Simulation summary

SrMg5Sb4 (P-3m1) was studied in r2SCAN + spin-orbit coupling (remark: The undoped crystal's own electrons and holes change the coefficient by 10 μV/K or more up to 10¹⁸ per cm³ at 600 K and up to 10¹⁹ at 900 K, and the second set's often at heavier doping and lower temperature too. Those values hang on the gap, and on giving electrons and holes the same relaxation time. r2SCAN usually makes a gap too narrow. HSE06 gives these bands a gap of 0.71 eV), where its undoped electrical conductivity over relaxation time along the a axis at 600 K equals 0.011 ×10¹⁸ per Ω m s, its undoped electrical conductivity over relaxation time along the a axis at 900 K equals 0.18 ×10¹⁸ per Ω m s, its intrinsic c-axis conductivity per unit relaxation time (σc/τ) at T = 600 K equals 0.011 ×10¹⁸ per Ω m s and its intrinsic c-axis conductivity per unit relaxation time (σc/τ) at T = 900 K equals 0.13 ×10¹⁸ per Ω m s. Within r2SCAN meta-GGA, Ba2Pt4In3Ge (P-4m2) is found to have a per-atom electron population of the occupied Ba(5p) states of 5.9, an occupied Ba 5p band center relative to the Fermi level of -13.44 eV, a per-atom electron population of the occupied Pt(5d) states of 9.2, an occupied Pt 5d band center relative to the Fermi level of -3.01 eV, a per-atom electron population of the occupied In(5s) states of 1.4 and an occupied In 5s band center relative to the Fermi level of -5.71 eV. LiTi16Ta5C14O9 (P1) was studied in r2SCAN meta-GGA, where its enthalpy of formation equals -1.71 eV/atom. a film of C2/m TaSb2(20-1) on Fm-3m KCl(100) was studied in r2SCAN+rVV10 (remark: this method failed a lab check: work of separation), where its work of separation per unit area equals 0.229 J/m2. Within r2SCAN meta-GGA, ZnGaAlSe4 (I-4) (at a temperature of 600 K) is found to have a lattice thermal conductivity κL of 4.0 W m-1 K-1, a lattice thermal conductivity κ_pure of isotopically pure material of 4.1 W m-1 K-1, a lattice contribution to the thermal conductivity with 100 nm grains of 2.5 W m-1 K-1, a lattice component of thermal diffusivity of 2.4 mm²/s, a constant-volume volumetric heat capacity ρc_v of 1.68 MJ/(m³ K) and a heat-capacity-weighted relative anharmonic linewidth (% of phonon frequency) of 1.9. Within DFT-LDA, YFe2N6 (P6/mmm) (remark: doubtful) is found to have an electronic density of states near the Fermi level (within about 0.2 eV) of 0.278 states/eV per atom. a film of R-3 Ba2BiSbO6(10-14) on P-4m2 CdZnTe2(112) [zincblende (110)] was studied in r2SCAN+rVV10, where its work of separation per unit area equals 0.53 J/m2, its closest atomic contact across the interface equals 1.96 Å and its potential step due to the interface dipole equals -1.10 eV. La2Si3O9 (P63/m) was studied in DD-RSH-CAM with spin-orbit coupling, where its computed band gap Eg equals 8.18 eV. Within SCAN, Ti2Te (P63/mmc) is found to have a volume per atom of 19.8 Å³/atom. C7H3F2As (P21/m) (under 4 GPa) was studied in HSE06+D3, where its CBM effective mass equals 1.81 m_0. Y6AuBi2 (P-62m) was studied in r2SCAN+rVV10, where its average Bader charge of Y equals 1.26 e, its average Bader charge of Au equals -3.21 e and its average Bader charge of Bi equals -2.18 e. Within AFQMC on cohesion (with the RPA's size correction), chalcopyrite BeCN2 (I-42d) is found to have a cohesive energy from auxiliary-field quantum Monte Carlo of 5.68 eV/atom and a fraction of the cohesive energy due to electron correlation of 38 %. Within DD-r2SCANH, CdZn5Se6 (P-4m2) is found to have a computed band gap Eg of 2.56 eV. In the lab, CdZn5Se6 (alloy, F-43m) shows a band gap of 2.43 eV (295 K, free-exciton photoluminescence). Within DFT (PBEsol), NaScTe2 (R-3m) (remark: doubtful) is found to have a mean clamped-ion dielectric constant of 9.831, an isotropic average of the lattice thermal conductivity tensor at room temperature of 2.477 W m-1 K-1, a κ_lat ⊥ c at room temperature of 2.955 W m-1 K-1, a c-axis lattice thermal conductivity at room temperature of 1.520 W m-1 K-1, an average lattice thermal conductivity of the isotopically pure crystal at room temperature of 2.510 W m-1 K-1 and a long-wavelength index of refraction (isotropic average) of 3.135. Ce2Ge3O9 (P-1) was studied in r2SCAN+U, where its computed band gap Eg equals 1.27 eV. SrCu4Sn2 (I4/mcm) was studied in r2SCAN meta-GGA, where its average on-site harmonic force constant for strontium equals 62 N/m, its average on-site harmonic force constant for copper equals 76 N/m and its average on-site harmonic force constant for tin equals 122 N/m.